First-principles data

When rock-salt ZnO in Fm-3m is calculated with PBEsol, the mean linear expansion coefficient α at 300 K is 13.81 ×10⁻⁶ K⁻¹, the Grüneisen parameter at 300 K is 2.121, the CP(T = 300 K) is 44.24 J/(mol K) and the entropy (298.15 K) is 48.28 J/(mol K). In the lab, ZnO (Fm-3m) shows a linear thermal expansion coefficient of 15.9 10⁻⁶/K (nanostructure, 298 K, X-ray powder diffraction). In the lab, ZnO (P63mc) shows a Grüneisen parameter of 0.81 and a standard entropy of 43.64 J/(mol K) (single crystal, 298.15 K, calorimetry). In the lab, ZnO (wurtzite, P63mc) shows a heat capacity of 40.2 J/(mol K) (298 K). We ran r2SCAN on zincblende AlN and found that its mean linear expansion coefficient α at 300 K is 2.943 ×10⁻⁶ K⁻¹, its Grüneisen parameter at 300 K is 0.794, its CP(T = 300 K) is 29.72 J/(mol K) and its entropy (298.15 K) is 19.350 J/(mol K). In the lab, AlN (P63mc) shows a linear thermal expansion coefficient of 4.8 10⁻⁶/K (ceramic) and a heat capacity of 30.2 J/(mol K) (300 K, tabulated as constant-volume specific heat). In the lab, AlN (hexagonal, P63mc) shows a standard entropy of 20 J/(mol K) (298.15 K). We ran PET-OMAD-S (machine-learned potential) on cubic Y3ScS4 in No. 221 and found that its mean linear expansion coefficient α at 300 K is 10.57 ×10⁻⁶ K⁻¹, its Grüneisen parameter at 300 K is 1.666, its CP(T = 300 K) is 184.48 J/(mol K) and its entropy (298.15 K) is 229.36 J/(mol K). When tetragonal HfGeO4 in No. 141 is calculated with PET-OMAD-S (machine-learned potential), the mean linear expansion coefficient α at 300 K is 2.888 ×10⁻⁶ K⁻¹, the Grüneisen parameter at 300 K is 0.678, the CP(T = 300 K) is 110.64 J/(mol K) and the entropy (298.15 K) is 110.88 J/(mol K).